With r²SCAN, we obtain for monoclinic NaNi4O8 (C2/m, No. 12) (remark: the magnetic order is undecided) a largest atomic moment of 0.82 μB, a magnetisation of 0.08 T and a lead of parallel spins over the best other order of 0.0 meV per magnetic atom. Calculations on monoclinic Ga4V2O9 (C2/m, No. 12) with r²SCAN+U yield a largest atomic moment of 1.52 μB, a magnetisation of 0.00 T and a lead of parallel spins over the best other order of -11.6 meV per magnetic atom. With r²SCAN, we obtain for BaCrMoTe4 (P-1) (remark: the magnetic order is undecided) a largest atomic moment of 3.57 μB, a magnetisation of 0.19 T, a size of the spin polarisation at Fermi level of 59 % and a lead of parallel spins over the best other order of 0.0 meV per magnetic atom. With r²SCAN+U, we obtain for orthorhombic K2NiO3 (Cmcm, No. 63) a largest atomic moment of 1.86 μB, a magnetisation of 0.00 T and a lead of parallel spins over the best other order of -184 meV per magnetic atom. Calculations on Cs2NiFeO4 (C2) with r²SCAN+U yield a largest atomic moment of 3.62 μB, a magnetisation of 0.00 T and a lead of parallel spins over the best other order of -351 meV per magnetic atom. Calculations on orthorhombic CaMnGe (Pnma, No. 62) with r²SCAN yield a largest atomic moment of 4.01 μB, a magnetisation of 0.00 T and a lead of parallel spins over the best other order of -230 meV per magnetic atom. As measured, CaMnGe (P4/nmm) has an ordered moment of 3.34 μB (powder, for Mn, neutron diffraction). With r²SCAN+U, we obtain for orthorhombic Li3NiO3 (Pnnm, No. 58) (remark: the magnetic order is undecided) a largest atomic moment of 0.92 μB, a magnetisation of 0.17 T and a lead of parallel spins over the best other order of -1 meV per magnetic atom. Calculations on NiSe (R3m) with r²SCAN+rVV10 (remark: the magnetic order is undecided) yield a largest atomic moment of 0.42 μB, a magnetisation of 0.00 T, a size of the spin polarisation at Fermi level of 0.00 % and a lead of parallel spins over the best other order of -3 meV per magnetic atom.